Simulation summary

monoclinic copper germanium sulfide by r2SCAN0 -> theoretical minimum direct band gap 2.36 eV; vs measured: band gap 1.59 eV (exciton photoluminescence)
tetragonal Co2K2Na4O5 (P4_2/mnm, tetragonal) by r2SCAN+U shifted to the HSE06 gap -> index of refraction at 589 nm for light polarized perpendicular to the c-axis 1.82, refractive index for 589 nm light polarised parallel to the c-axis 1.83
Ba4PTe2Br (I4/mmm) by r2SCAN+D3(BJ) -> theoretical bandgap energy 1.17 eV
orthorhombic Na2Tl (C222_1, orthorhombic) by r²SCAN -> plasma energy 1.03 eV, √⟨v_F²⟩ 3.18 ×10⁵ m/s, ρλ 163 ×10⁻¹⁶ Ω m², ωp,min 0.92 eV, largest principal plasma frequency 1.15 eV, ρλ product along the best axis 146 ×10⁻¹⁶ Ω m²
tetragonal AlCa2Cu4Zn3 (P-4m2, tetragonal) by r²SCAN -> N_3d(EF) of Ca in states/(eV·Ca atom) 0.64, N_3d(EF) of Cu in states/(eV·Cu atom) 0.097, N_3d(EF) of Zn in states/(eV·Zn atom) 0.009, N_3p(EF) of Al in states/(eV·Al atom) 0.85
monoclinic PtS2SeSnTe (C2/m, monoclinic), under uniaxial strain of -1.2% in the [010] direction by r2SCAN+D3(BJ) -> E(ε) − E(0) 1.128 meV per atom, applied uniaxial stress (σ > 0 for tension) -1.247 GPa
orthorhombic GaGeSr (Imm2, orthorhombic) by r²SCAN -> lightness (L*) 68, color coordinate a* -7, CIELAB yellow-blue coordinate b* -5, chroma C* 9
orthorhombic Al2AsSb (Cmmm, orthorhombic), (3+3) SL by r2SCAN+D4 -> ΔEf -0.31 eV per atom
triclinic Ca3GeO9Si2 (P-1, triclinic) by r²SCAN -> wavenumber of the most intense infrared band 888 1/cm, highest infrared intensity among the vibrational modes 1428 km/mol, IR intensity summed over all modes 9759 km/mol, highest LO frequency of the IR-active modes 1073 1/cm
tetragonal Co2NNiPd (P4/mmm, tetragonal) by r²SCAN -> EFG Vzz (Co) 4.31 ×10²¹ V/m², EFG asymmetry parameter η at the Co site 0.55, absolute value of the nuclear quadrupole coupling constant of cobalt 43.7 MHz, highest-frequency Co NQR line 9.07 MHz, EFG Vzz (Ni) 1.32 ×10²¹ V/m², EFG asymmetry parameter η at the Ni site 0.00
tetragonal CuGa2Pd4Sc (P4/mmm, tetragonal) by r²SCAN -> density of states at the Fermi energy 0.46 per eV per atom
monoclinic La8Mg2Zn (C2/m, monoclinic) by r²SCAN -> C11 61.8 GPa, C12 16.3 GPa, C13 14.9 GPa, C22 57.0 GPa, C23 21.1 GPa, C33 63.4 GPa
triclinic BrF3RbSb (P-1, triclinic), Sn replacing Sb (Sn(Sb)) by r2SCAN with HSE06 band edges -> FWHM at 300 K of the luminescence from electron capture by a centre of charge 0 0.70 eV
monoclinic LaSc3Te6 (P2_1/m, monoclinic) by r2SCAN+rVV10 -> D_calc 5.76 g/cc, energy relative to competing phases 32 meV per atom, atomization energy per atom 4.72 eV per atom
monoclinic Ag4Al2Mg3 (C2/m, monoclinic) by r²SCAN -> EFG Vzz (Al) 2.45 ×10²¹ V/m², EFG asymmetry parameter η at the Al site 0.14, absolute value of the nuclear quadrupole coupling constant of aluminum 8.70 MHz, highest-frequency Al NQR line 2.60 MHz
A15 Nb3Ge (Pm-3n), -1.5% biaxial strain in the (111) plane by PBEsol -> average volume per atom 16.4 Å³ per atom; vs measured: unstrained Nb3Ge (Pm-3n): volume 17.25 Å³/atom (diffraction)
cubic Co7NiSi16 (Fm-3m, cubic) by r²SCAN -> ΔEf -0.41 eV per atom
HfMoC2 (P63/mmc) by PET-MAD-S 1.6 (machine-learned potential) -> average volume per atom 11.1 Å³ per atom
Fe3Sn2Ge3 (P-1) by PBEsol+DMFT at 600 K with a fixed double counting, paramagnetic -> PM-state E_gap (DMFT) 0.0 eV, m*/m_DFT from DMFT 3.29, DMFT Sommerfeld coefficient Cel/T per formula unit 118.4 mJ/(mol K²), largest instantaneous local magnetic moment along one axis from DMFT 2.18 μB, max. long-lived local moment mz (DMFT, PM phase) 1.53 μB
orthorhombic Ru2ScY2 (Immm, orthorhombic) by r²SCAN -> C11 138 GPa, C12 91.2 GPa, C13 71.2 GPa, C22 180 GPa, C23 65.7 GPa, C33 115 GPa
monoclinic Hf3Pd4Si4W (Pm, monoclinic) by PBEsol -> density of states within about 0.4 eV of the Fermi energy 0.466 states/eV per atom, excess enthalpy over a mechanical mixture of Pnma WPdSi and Pnma HfPdSi 3.553 meV per atom
tetragonal PdRu2Sc3 (P4/mmm, tetragonal) by r²SCAN -> plasma energy 4.77 eV, √⟨v_F²⟩ 6.16 ×10⁵ m/s, ρλ 14.3 ×10⁻¹⁶ Ω m², ωp,min 4.66 eV, largest principal plasma frequency 4.98 eV, ρλ product along the best axis 14.2 ×10⁻¹⁶ Ω m²
monoclinic C2NO3Y6 (C2/m, monoclinic) by r²SCAN -> B0 148 GPa
tetragonal CaMoNiP2 (I-4m2, tetragonal) by r²SCAN (remark: metallic, and in good metals electrons carry most of the heat) -> Pugh's ratio B/G 2.22, compressional wave velocity 5.07 km s⁻¹, shear sound velocity 2.69 km s⁻¹, average elastic wave velocity vm 3.00 km s⁻¹, Debye temperature 347 K, amorphous limit of the lattice thermal conductivity 0.87 W/mK